Within r²SCAN+rVV10 with HSE06 band edges, β-Zr2N2S(0001)/hexagonal ZnO(0001)A, fit 2 is found to have a barrier height for holes going from the film to the substrate of 2.06 eV and a barrier height for electrons going from the substrate to the film of 0.968 eV.
Ag2Cl6MgSn [R3, no. 146] was studied in PBEsol, where its lowest ω_opt(Γ) (< 0 if imaginary) equals 39.72 cm⁻¹, its average ε∞ equals 4.356, its polarization-averaged long-wavelength refractive index equals 2.087 and its birefringence Δn (ne − no) equals -0.027.
Within r²SCAN with HSE06 band edges, a Mg interstitial in gamma-GeMg2O4 (remark: further charges may be stable) is found to have a PL FWHM (300 K, hole capture, initial charge 0) of 0.73 eV.
Within r2SCAN, Pd3S8 [P-1, no. 2] is found to have a compression modulus of 54 GPa.
Within r2SCAN, a (210) slab of PV3 [P42/n, no. 86] is found to have a work function of 3.92 eV.
Within PBEsol+DMFT at 600 K, IrN2Sr2 [I4/mmm, no. 139] is found to have a proportion of states on the magnetic ions at the poorer edge of the DMFT band gap, defined as 0 if the gap is absent or set by a broad band of 0.00 %.
K3TmOs2O9 [P-3m1] was studied in HSE06 (remark: 4f moments left out), where its size of the largest magnetic moment inside any osmium atomic sphere equals 0.65 Bohr magnetons.
HfPd on a-SiO2 was studied in r²SCAN with HSE06 band edges (remark: a learned potential made the glass; doubtful), where its ΦBp equals 5.24 eV.
Se6TaTi2 [P-31m, no. 162] was studied in r²SCAN+rVV10, where its ΔEf equals -1.18 eV/atom.
CrO9P3 [P21/c, no. 14] was studied in r²SCAN+U, where its cell volume per atom equals 14.7 Å^3/atom. When CrO9P3 (P21/c) is measured, the volume is 14.56 Å³/atom (diffraction).
Within r2SCAN, AuPSi [R3m, no. 160] is found to have a shear modulus μ of 43 GPa and an E of 110 GPa.
HoVO4 [I41/a] was studied in r2SCAN, where its cell volume per atom equals 11.6 Å^3/atom. Experiment gives HoVO4 (I41/amd) a volume of 12.98 Å³/atom (diffraction).
Mg3Zn4Te7 [R3m] was studied in r2SCAN, where its lowest ω_opt(Γ) (< 0 if imaginary) equals 21.92 cm⁻¹, its Tr(κL)/3 at 300 K equals 9.378 W/m-K, its in-plane (⊥ c) lattice thermal conductivity at 300 K equals 9.831 W/m-K and its mean phonon thermal conductivity κph at 300 K, excluding phonon-isotope scattering equals 9.730 W/m-K.
Within r2SCAN, C3Ge5Si4 [Pm, no. 6] (+5.4% shear strain between [001] and [010]) is found to have a mean density of states in a window of roughly ±0.4 eV centred on EF of 0.074 states/eV per atom, a strain energy of 11.17 meV/atom and a shear stress τ of 4.036 GPa.
Within HSE06, the (112) surface of AlVO4 [I-4] (ending in half a plane of O over 2 O and AlV, from the bulk band edges) is found to have a CBM depth below vacuum of 4.64 eV.
Ca9O2Sn3 [P-3m1, no. 164] (start: HSE06) was studied in GW (G0W0 from HSE06), where its theoretical band gap equals 0.81 eV.